Computed values

r2SCAN predicts that KO12P4Tb in P21 (remark: signs depend on the cell's orientation) has a piezoelectric strain coefficient (d14) of -3.5 pC/N, a piezoelectric strain coefficient (d16) of 0.9 pC/N, a piezoelectric strain coefficient (d21) of -1.6 pC/N, a piezoelectric strain coefficient (d22) of -4.7 pC/N, a piezoelectric strain coefficient (d23) of 2.9 pC/N and a piezoelectric strain coefficient (d25) of -5.2 pC/N.
SevenNet-0 (machine-learned potential) predicts that A15 AsV3 in Pm-3n has a lowest optical phonon at the zone centre (negative if imaginary) of 113.7 cm⁻¹.
HSE06 predicts that Mg migration by the interstitial mechanism in Sc2O3 in Ia-3 (bixbyite, charge +2) (remark: 1 of the search's elastic bands or relaxations gave no result, which could hide a lower path) has a migration barrier (in all three dimensions) of 1.54 eV.
PBE0 gives Cs3SbTe3 in R3m a calculated widest gap near the Fermi level of 2.696 eV and a calculated gap between filled and empty levels of 2.696 eV.
r2SCAN predicts that Ac2CN2S2 in C2/m (for T = 600 K) has a lattice thermal conductivity within one 100 nm grain (a) of 2.6 W/(m K), a lattice thermal conductivity within one 100 nm grain (b) of 2.2 W/(m K) and a lattice thermal conductivity within one 100 nm grain (c) of 2.2 W/(m K).
r2SCAN with spin–orbit coupling gives arsenopyrite-type IrN2 (remark: The undoped crystal's own electrons and holes change the coefficient by 10 μV/K or more up to 10¹⁹ per cm³ at 600 K and up to 10²⁰ at 900 K, and the second set's often at heavier doping and lower temperature too. Those values hang on the gap, and on giving electrons and holes the same relaxation time. r2SCAN usually makes a gap too narrow. HSE06 gives these bands a gap of 1.10 eV) a undoped carriers of each sign (300 K) of 8e+15 per cm³, a undoped carriers of each sign (600 K) of 2.5e+18 per cm³ and a undoped carriers of each sign (900 K) of 2.5e+19 per cm³.
r2SCAN and r2SCAN+rVV10 predicts that AlCuP2Se6 in R3 (remark: signs depend on the cell's orientation) has a Pockels coefficient (r33) of 1.83 pm/V, a Pockels coefficient (r22) of 1.50 pm/V, a Pockels coefficient (r51) of -0.44 pm/V, a Pockels coefficient (r13) of -0.37 pm/V, a Pockels coefficient (r11) of -0.23 pm/V and a Pockels coefficient (r41) of -0.02 pm/V.
r2SCAN predicts that intermetallic Y2RhPt3In2 in P3m1 has a width of hyperbolic range of 0.00 eV and a mean interband ε2 from 800 to 2500 nm of 43.
HISS predicts that a freestanding sheet of BSe in R3m (2-layer) (remark: doubtful) has a mean electron mass of 0.29 m_e.
HSE06 gives ZnS (zinc sulfide) in Pa-3 (remark: without LO-TO splitting) a top optical phonon of 341 cm-1. Experiment gives ZnS (F-43m) a highest zone-centre phonon of 277 cm⁻¹ (Raman scattering at room temperature).
r2SCAN predicts that Pd2CuSn4 in R-3m (+1.8% shear strain between [0001] and [1-100]) has a lowest optical phonon at the zone centre (negative if imaginary) of 49.29 cm⁻¹.
r2SCAN+U predicts that the (10-14) surface of CaFe2MgO24P6Ti2 in R3 has a surface energy of 0.68 J/m2.
r2SCAN gives intermetallic Zr5Ga in P4/mmm a lowest optical phonon at the zone centre (negative if imaginary) of 73.82 cm⁻¹.
r2SCAN+rVV10 with HSE06 band edges predicts that lithium on the strontium site in SrIn2S4 (strontium indium sulfide) in Fddd (8b site (0.12, 0.12, 0.62)) (remark: further charges may be stable) has a transition level above valence band (0/-1) of 0.69 eV and a transition level below conduction band (0/-1) of 2.53 eV.
PBEsol+D3(BJ) predicts that C2H8NO2P in P21/c (remark: doubtful: it includes the strain energy of another functional's geometry) has an energy of formation of -0.69 eV/atom.
r2SCAN+rVV10 predicts that K3PaS8 (potassium protactinium sulfide) in I-42m has an energy above hull of 0.0 meV/atom, a cohesive energy of 4.03 eV/atom, a density of 3.09 g/cm³ and a formation energy with spin-orbit coupling of -1.178 eV/atom.